compound & symmetry & system & observed & theory & remark & result \\
\hline
Na$_3$GaF$_6$ & P2$_1$/c & n-type carriers & - & r2SCAN + spin-orbit coupling & - & thermoelectric power at 900 K and a carrier density of 1e+18 cm⁻³ -564 μV/K; thermoelectric power at 900 K and a carrier density of 1e+19 cm⁻³ -367 μV/K; thermoelectric power at 900 K and a carrier density of 1e+20 cm⁻³ -181 μV/K \\
Ta$_2$Co$_3$Rh$_3$ & Pmmm & - & - & DFT-r2SCAN & - & σ$_{abs}$/V for a small spherical nanoparticle in water at λ = 400–700 nm 6.5 μm²/μm³; σ$_{abs}$/V for a small spherical nanoparticle in water at λ = 700–1350 nm 2.6 μm²/μm³ \\
MnPd$_2$Sn & Fm$\bar{3}$m & (110) surface plane, film thickness 4.5 Å & - & PBEsol+DMFT & - & maximum long-time d-shell magnetic moment in the paramagnetic phase 4.132 μ_B; maximum instantaneous local moment of a d shell 4.190 μ_B \\
BaTe$_2$ & I4/mcm & I substituting for Te (ITe) & - & r2SCAN+rVV10 with HSE06 band edges & - & transition level ε(+1/0) measured from the VBM 0.15 eV; transition level ε(+1/0) measured down from the CBM 0.97 eV; transition level ε(0/−1) measured from the VBM 0.57 eV; transition level ε(0/−1) measured down from the CBM 0.55 eV \\
PdO$_2$ & P$\bar{3}$m1 & - & - & rev-vdW-DF2 & - & lowest ω$_{opt}$(Γ) (< 0 if imaginary) 481.2 cm⁻¹; κ$_l$,avg (300 K) 186.5 W/(m·K); 300 K lattice thermal conductivity (LTC) transverse to the c axis 277.5 W/(m·K); average lattice thermal conductivity of the isotopically pure crystal at 300 K 226.3 W/(m·K) \\
LiYb(CN$_2$)$_2$ & Pbcn & - & - & DFT-r2SCAN & - & energy above the ground-state hull 0.0 meV/atom; cohesive energy 5.50 eV/atom; crystallographic density D$_x$ 4.29 g/cm^3; formation energy with SOC -0.767 eV/atom \\
In$_4$PAsSb$_2$ & Aem2 & - & - & DFT-HSE06 & - & calculated bandgap energy 0.33 eV \\
Ti4Ga2N & P4/mmm & (111) surface & - & DFT-r2SCAN & - & surface energy 1.80 J m⁻² \\
Ti$_3$PdZn$_4$ & P4/mmm & - & - & DFT-r2SCAN & - & elastic shear modulus 46.4 GPa; Young modulus 124 GPa; transverse contraction ratio 0.33; crystallographic density D$_x$ 7.06 g/cm^3; bulk modulus (K) 125 GPa; universal anisotropy 7.4 \\
CdBr2 & - & sheet, two layers, parallel, Br over a deeper Br & - & r2SCAN+D3(BJ) & - & adhesion energy between the two layers 0.186 J m⁻² \\
CoRuS4 & P21/c & double counting: fixed, bands: r2scan, kelvin: 600 & - & r2SCAN+DMFT at 600 K with a fixed double counting & - & share of the density of states projected onto magnetic ions at the poorer gap edge in dynamical mean-field theory (0 if there is no gap or a wide band sets it) 0.00 % \\
SnS & Amm2 & - & SnS (alpha): bulk modulus = 36.6 GPa & r2SCAN+rVV10 & - & bulk modulus B$_0$ 26 GPa \\
Ba$_{28}$In$_{11}$ & Imm2 & - & - & DFT-r2SCAN & - & Ba 5d projected DOS at the Fermi level (states/eV per Ba atom) 0.38; In 5s projected DOS at the Fermi level (states/eV per In atom) 0.010; In 5p projected DOS at the Fermi level (states/eV per In atom) 0.66 \\
CaLu$_2$O$_4$ & Cmcm & 300 K & - & DFT-r2SCAN & - & κ$_L$ along a 9.9 W/(m·K); phonon thermal conductivity along b 5.6 W/(m·K); κ$_L$,c 5.2 W/(m·K) \\
Ag$_3$In$_2$GaO$_6$ & C2/m & - & - & DFT-PBEsol & - & lowest ω$_{opt}$(Γ) (< 0 if imaginary) 56.59 cm⁻¹ \\
Zr$_4$As$_3$P & P$\bar{3}$m1 & - & - & DFT-r2SCAN & - & ε$_1$ at 633 nm -1.5; imaginary part of the relative permittivity at 633 nm 18 \\
Sc$_3$Hf$_2$Zn$_3$ & Immm & - & - & DFT-r2SCAN & - & bulk resistivity times mean free path along the axis where the product is largest 33.9 ×10⁻¹⁶ Ω m² \\
BiInS$_3$ & P2$_1$/m & - & - & r2SCAN+rVV10 and r2SCAN & - & mean energy of the longitudinal polar phonons 30 meV \\
Mg$_4$ZnO$_5$ & C2/m & - & - & DD-RSH-CAM with spin-orbit coupling & - & calculated DD-RSH-CAM minimum direct gap minus fundamental gap 0.21 eV \\
Y$_6$Si$_2$BiTe$_3$ & C2/m & - & - & r2SCAN+rVV10 & - & σ$_{abs}$/V for a small spherical nanoparticle in water at λ = 400–700 nm 13 μm²/μm³; σ$_{abs}$/V for a small spherical nanoparticle in water at λ = 700–1350 nm 3.9 μm²/μm³ \\
SrHfBi3 & Pbcm & - & - & r2SCAN+rVV10 & - & heat of formation -0.53 eV/atom \\
C$_{13}$H$_{13}$FN$_2$OS & P$\bar{1}$ & - & - & r2SCAN+rVV10 & - & bulk modulus B$_0$ 10 GPa \\
CuNb$_2$Se$_6$ & C2/m & - & - & r2SCAN+rVV10 & - & average volume per atom 22.1 Å³ per atom \\
TmCoSn & Pnma & - & - & DFT-r2SCAN & - & density of states at the Fermi level 0.54 per eV per atom \\
O3-NaTiO$_2$ & - & - & - & DFT-r2SCAN & the magnetic order is undecided & maximum magnetic moment on an individual atom 0.67 μ_B; saturation magnetic polarisation J$_s$ 0.00 T; absolute value of the spin polarization at E$_F$ 0.00 %; min(E$_{non}$-FM) − E$_{FM}$ -2 meV per magnetic atom \\
C$_4$H$_6$AuF$_6$N$_2$P & Pa$\bar{3}$ & under uniaxial strain of +2% in the [110] direction & - & rVV10 & doubtful: the cells may differ in a second way, such as a distortion that only some of them made, so their differences needn't come from the stated change & average electron effective mass 2.07 m_0 \\
hauerite (MnS$_2$) & Pa$\bar{3}$ & - & band gap = 2.0 eV (approximate value quoted from Zhou et al.) & HSEsol & - & calculated bandgap energy 2.11 eV \\
Pt3AuO6 & Cmmm & - & - & DFT-r2SCAN & metallic, and in good metals electrons carry most of the heat & Pugh's ratio B/G 5.33; speed of longitudinal sound waves 4.74 km s⁻¹; S-wave velocity V$_S$ 1.84 km s⁻¹; v$_m$ 2.08 km s⁻¹; T$_{Debye}$ 272 K; lower limit of lattice thermal conductivity 0.90 W/(m·K) \\
RbYbO2 & R-3m & at 300 K & - & DFT-r2SCAN & - & κ$_L$ along a 12 W/(m·K); phonon thermal conductivity along b 12 W/(m·K); κ$_L$,c 5.2 W/(m·K) \\
Zr$_4$NiBi$_2$ & I4/mcm & - & - & DFT-r2SCAN & - & unit-cell edge length a 11.22 Å; unit-cell edge length c 5.139 Å; crystallographic density D$_x$ 8.642 g/cm^3; mean nearest-neighbor separation 2.813 Å; shortest interatomic distance d$_{min}$ 2.570 Å \\
NaSi$_2$N$_3$ & Cmc2$_1$ & - & - & AFQMC on cohesion (with the RPA's size correction) & - & atomisation energy per atom calculated with AFQMC 5.414 eV/atom; relative correlation contribution to the cohesive energy 38 % \\
La$_2$Ni$_2$GeSi & P$\bar{6}$m2 & - & - & DFT-r2SCAN & - & ħω_p 4.17 eV; Fermi velocity v$_F$ (rms) 3.70 ×10⁵ m/s; ρ$_{0λ}$ product 12.5 ×10⁻¹⁶ Ω m²; ω$_p$,min 2.21 eV; max. plasma freq. 4.86 eV; figure of merit ρλ along the optimal transport axis 9.68 ×10⁻¹⁶ Ω m² \\